{"formula": "SrCuAsF", "sg": "P4/nmm", "xc": "PET-MAD-S 1.6 (machine-learned potential)", "remark": "without LO-TO splitting", "highest zone-center phonon frequency [cm-1]": 314}
{"formula": "KH (potassium hydride)", "sg": "Fm-3m", "case": "K self-interstitial (K_{i})", "xc": "r²SCAN with HSE06 band edges", "transition level above valence band (+1/0) [eV]": 4.36, "transition level below conduction band (+1/0) [eV]": 0.14}
{"formula": "CoC4", "sg": "C2/m", "xc": "r²SCAN+rVV10", "density [g/cm³]": 4.77, "energy above competing phases [meV/atom]": 540, "cohesive energy [eV/atom]": 6.63}
{"formula": "Co2ZnGa5", "sg": "P4_2/m", "xc": "DFT (r2SCAN)", "resistivity times mean free path along worst axis [×10⁻¹⁶ Ω m²]": 63.8, "spin polarisation of current [%]": 96}
{"formula": "Cs2SrCrCl6", "sg": "I4/mmm", "xc": "r²SCAN+U+rVV10", "energy above hull [meV/atom]": 27, "density [g/cm³]": 3.39}
{"formula": "Ag2O", "sg": "R-3m", "case": "+3.6% biaxial strain in the (0001) plane", "xc": "SOGGA11", "volume [Å³/atom]": 16, "measured": "unstrained Ag2O (Pn-3m): volume 17.50 Å³/atom (diffraction)"}
{"formula": "BeS0.246Se0.754", "sg": "F-43m", "case": "random alloy", "xc": "hybrid DFT (HSE06)", "calculated band gap with spin-orbit coupling [eV]": 3.43, "calculated gap bowing [eV]": 0.46}
{"formula": "La3Os2O10", "sg": "C2/m", "xc": "DFT (r2SCAN)", "elastic constant (C46) [GPa]": -3.7}
{"formula": "Y4PtS2", "sg": "Cmcm", "xc": "DFT (r2SCAN)", "net spin moment (with spin-orbit coupling) [μB per formula unit]": 0.46}
{"formula": "tetragonal CuGaS2(110) on a cubic ZnS(110) substrate", "xc": "r²SCAN+rVV10 with HSE06 band edges", "remark": "this method missed its lab check", "conduction offset (film less substrate) [eV]": -0.30}
{"formula": "Ca2Zn2P3", "sg": "C2/m", "xc": "r²SCAN + spin-orbit coupling", "remark": "The undoped crystal's own electrons and holes change the coefficient by 10 μV/K or more up to 10¹⁸ per cm³ at 600 K and up to 10¹⁹ at 900 K, and the second set's often at heavier doping and lower temperature too. Those values hang on the gap, and on giving electrons and holes the same relaxation time. r2SCAN usually makes a gap too narrow. HSE06 gives these bands a gap of 0.98 eV", "undoped conductivity over relaxation time (third, 300 K) [×10¹⁸ per Ω m s]": 9.7e-06, "undoped conductivity over relaxation time (third, 600 K) [×10¹⁸ per Ω m s]": 0.0065, "undoped conductivity over relaxation time (third, 900 K) [×10¹⁸ per Ω m s]": 0.063}
{"formula": "Sr3Al2Si2", "sg": "Immm", "case": "free carriers (electrons)", "xc": "HSE06 + spin-orbit coupling", "Seebeck coefficient at 300 K (doping 1e+18 per cm³) [μV/K]": -2, "Seebeck coefficient at 300 K (doping 1e+20 per cm³) [μV/K]": -1, "Seebeck coefficient at 300 K (doping 1e+21 per cm³) [μV/K]": -1}
{"formula": "Cs2NaIrF6", "sg": "Fm-3m", "xc": "DFT (r2SCAN)", "electron density of states mass [m_e]": 3.9, "effective density of conduction states at 300 K [per cm³]": 1.9e+20, "distance to the next conduction band [eV]": 0.34, "hole mass [m_e]": 17, "hole density of states mass [m_e]": 37, "effective density of valence states at 300 K [per cm³]": 5.6e+21}
{"formula": "Ca2Mg2Cu", "case": "thin film exposing the (11-20) face, about 8 Å thick (on the ordered crystal's own axes), with Sr for the outermost Ca", "xc": "DFT (r2SCAN)", "work function [eV]": 3.1}
{"formula": "T2-V5SiB2(110) surface", "case": "terminated by 2 V, with V2Si2 beneath", "xc": "DFT (r2SCAN)", "work function [eV]": 4.1}
{"formula": "SrCrF4", "sg": "I4/mcm", "xc": "r²SCAN+U", "bulk over shear modulus": 2.42, "longitudinal sound speed [km/s]": 5.24, "transverse sound speed [km/s]": 2.71, "mean sound speed [km/s]": 3.03, "Debye temperature [K]": 368, "minimum lattice thermal conductivity [W/(m K)]": 0.99}
{"formula": "Sb2S3", "sg": "C2/m", "case": "(001) surface, ending in S over S and Sb", "xc": "r²SCAN+rVV10", "tensile surface stress averaged over directions [N/m]": 0.0}
{"formula": "Cm3CoAl3Ge2", "sg": "P-62m", "xc": "DFT (r2SCAN)", "calculated band gap with spin-orbit coupling [eV]": 0.00}
{"formula": "NiPt", "sg": "I4_1/amd", "xc": "DFT (r2SCAN)", "plasma frequency [eV]": 5.67, "rms Fermi velocity [×10⁵ m/s]": 3.93, "resistivity times mean free path [×10⁻¹⁶ Ω m²]": 7.41, "lowest plasma frequency [eV]": 5.62, "highest plasma frequency [eV]": 5.70, "resistivity times mean free path along best axis [×10⁻¹⁶ Ω m²]": 7.06}
{"formula": "AcPaS4", "sg": "P4/mmm", "xc": "r²SCAN+rVV10", "mean electron effective mass [m_e]": 2.30}
{"formula": "Sb2O2(CO3)", "sg": "Cm", "xc": "r²SCAN+rVV10 and r²SCAN", "largest shear thickness coupling k2 [%]": 29.9, "largest clamped film e31f [C/m²]": 0.74, "largest harvesting figure [GPa]": 3.9}
{"formula": "Y3Mg3Pd2Zn", "sg": "P-62m", "xc": "DFT (r2SCAN)", "plasma frequency [eV]": 3.94, "rms Fermi velocity [×10⁵ m/s]": 4.21, "resistivity times mean free path [×10⁻¹⁶ Ω m²]": 14.5, "lowest plasma frequency [eV]": 2.89, "highest plasma frequency [eV]": 5.47, "resistivity times mean free path along best axis [×10⁻¹⁶ Ω m²]": 7.82}
{"formula": "amorphous Al2O3", "case": "Mg on Al's site, mean over sites, Fermi level at the valence band's top, against hcp Mg and fcc Al", "xc": "DFT (r2SCAN)", "remark": "the same calculation in HSE06 failed its lab check; a learned potential made the glass", "formation energy (charge 0) [eV]": 3.22, "formation energy (charge -1) [eV]": 3.45}
{"formula": "MgZnS2", "sg": "P3m1", "case": "at 300 K", "xc": "DFT (r2SCAN)", "frequency below which heat is carried in 100 nm grains (50%) [cm-1]": 87, "frequency below which heat is carried in 100 nm grains (90%) [cm-1]": 153}
{"formula": "β-Zr2N2S(0001) on a tetragonal AgAlS2(110) substrate", "xc": "r²SCAN+rVV10 with HSE06 band edges", "valence offset (film less substrate) [eV]": 0.24, "conduction offset (film less substrate) [eV]": -1.52}
{"formula": "Ga2AlBN4", "sg": "R3m", "xc": "hybrid DFT (HSE06)", "volume [Å³/atom]": 10}
{"formula": "YSi/Ge(100) stack", "xc": "r²SCAN with HSE06 band edges", "electron barrier [eV]": 0.240, "hole barrier [eV]": 0.412}
{"formula": "Sc3AlO6", "sg": "Cmc2_1", "case": "at 300 K", "xc": "DFT (r2SCAN)", "median free path (heat carriers) [nm]": 18, "median speed (heat carriers) [km/s]": 4.2, "median lifetime (heat carriers) [ps]": 3.2}
{"formula": "Sr3P6O6N8", "sg": "P-3", "case": "at 600 K", "xc": "DFT (r2SCAN)", "cubic forces at classical thermal displacements percent of harmonic": 17, "four phonon percent of heat carrying phonons scattering": 14, "tunnelling percent of conductivity": 28}
{"formula": "Ca2BiVO6", "sg": "Cmc2_1", "case": "N replacing O (N_{O}), site 4a at 0 0.05 0.32", "xc": "r²SCAN with HSE06 band edges", "unpaired electrons (charge +2)": 1, "unpaired electrons (charge +1)": 0.00, "unpaired electrons (charge -1)": 0.00}
{"formula": "Na3ReCl7", "sg": "Cm", "xc": "hybrid DFT (HSE06)", "calculated band gap [eV]": 3.2}
{"formula": "C22H30CdCl2N10O6S2", "sg": "P-1", "xc": "r²SCAN+rVV10", "mean Bader charge (Cl) [e]": -0.72}